InHf4N3 [P63/mmc, hexagonal] | r²SCAN | formation energy: -1.52 eV/atom
WCo3 [P-6m2, hexagonal] | r²SCAN | formation energy: 0.30 eV/atom
Si1−xGex (x = 0.9375)–Si1−xGex (x = 0.5625) heterointerface on a (110) Si0.25Ge0.75 substrate | HSE06+SOC | electron barrier from Si0.0625Ge0.9375 into Si0.4375Ge0.5625: -0.099 eV | hole barrier from Si0.0625Ge0.9375 into Si0.4375Ge0.5625: 0.328 eV | calculated energy gap of Si0.0625Ge0.9375: 0.729 eV | calculated energy gap of Si0.4375Ge0.5625: 0.958 eV
DyTi2InGa3 [Fmm2, orthorhombic], under +5.4% shear between [001] and [010] | PBEsol+DMFT | long-time d-shell moment in the paramagnet (maximum over sites): 0.307 μ_B | max. instantaneous d moment: 1.671 μ_B | ratio of the quasiparticle effective mass to the band mass: 1.216
Ba7LaRh3 [R3m, rhombohedral] | r2SCAN+rVV10 | bulk modulus B: 14 GPa
CdGa4P4S [R3m, rhombohedral], wavelength: 589 | HSE | 589 nm refractive index calculated with the HSE06 hybrid functional: 3.01 | HSE06 birefringence at 589 nm: 0.001
Fe2S3N [Pm, monoclinic] | r²SCAN | average volume per atom: 12.1 Å3/atom
4Hb-TaSe2 [P63/mmc], -0.8% uniaxial strain along [11-20] | r2SCAN+D3(BJ) | average volume per atom: 21.8 Å3/atom [experimental value: unstrained TaSe2 (P63/mmc): volume 21.75 Å³/atom (diffraction)]